Computed values

CaPdPt3B [P6/mmm] by r2SCAN (remark: metallic, and in good metals electrons carry most of the heat) => bulk-to-shear modulus ratio 2.71, longitudinal acoustic velocity 4.43 km/s, S-wave velocity V_S 2.20 km/s, Debye velocity 2.47 km/s, Debye temperature (Θ_D) 291 K, minimum lattice thermal conductivity 0.77 W/(m·K)
Mg5Ga4Ge [#123] by r2SCAN (remark: metallic, and in good metals electrons carry most of the heat) => bulk-to-shear modulus ratio 2.29, longitudinal acoustic velocity 4.54 km/s, S-wave velocity V_S 2.39 km/s, Debye velocity 2.67 km/s, Debye temperature (Θ_D) 300 K, minimum lattice thermal conductivity 0.74 W/(m·K)
rubidium disulfide (Rb2S2) [#71] by r²SCAN+rVV10 => bulk-to-shear modulus ratio 3.42, longitudinal acoustic velocity 3.00 km/s, S-wave velocity V_S 1.38 km/s, Debye velocity 1.55 km/s, Debye temperature (Θ_D) 139 K, minimum lattice thermal conductivity 0.29 W/(m·K)
Mn3Fe2 [#166] by r2SCAN (remark: metallic, and in good metals electrons carry most of the heat) => bulk-to-shear modulus ratio 1.82, longitudinal acoustic velocity 5.05 km/s, S-wave velocity V_S 2.84 km/s, Debye velocity 3.17 km/s, Debye temperature (Θ_D) 396 K, minimum lattice thermal conductivity 1.1 W/(m·K)
BaCrCoP2 [#119] by r2SCAN (remark: metallic, and in good metals electrons carry most of the heat) => bulk-to-shear modulus ratio 1.48, longitudinal acoustic velocity 4.77 km/s, S-wave velocity V_S 2.84 km/s, Debye velocity 3.15 km/s, Debye temperature (Θ_D) 350 K, minimum lattice thermal conductivity 0.81 W/(m·K)
ScMoB4 [Immm] by r2SCAN (remark: metallic, and in good metals electrons carry most of the heat) => bulk-to-shear modulus ratio 1.13, longitudinal acoustic velocity 10.0 km/s, S-wave velocity V_S 6.38 km/s, Debye velocity 7.01 km/s, Debye temperature (Θ_D) 999 K, minimum lattice thermal conductivity 2.9 W/(m·K)
C6H16F2N2O6SU [#2] by r²SCAN+rVV10 => bulk-to-shear modulus ratio 2.63, longitudinal acoustic velocity 3.93 km/s, S-wave velocity V_S 1.98 km/s, Debye velocity 2.22 km/s, Debye temperature (Θ_D) 317 K, minimum lattice thermal conductivity 1.0 W/(m·K)
AgZn [#141] by r2SCAN (remark: metallic, and in good metals electrons carry most of the heat) => bulk-to-shear modulus ratio 4.45, longitudinal acoustic velocity 3.85 km/s, S-wave velocity V_S 1.60 km/s, Debye velocity 1.81 km/s, Debye temperature (Θ_D) 216 K, minimum lattice thermal conductivity 0.63 W/(m·K) [experiment: AgZn (Pm-3m): Debye temperature 217.1 K (polycrystal, calorimetric, adiabatic calorimetry)]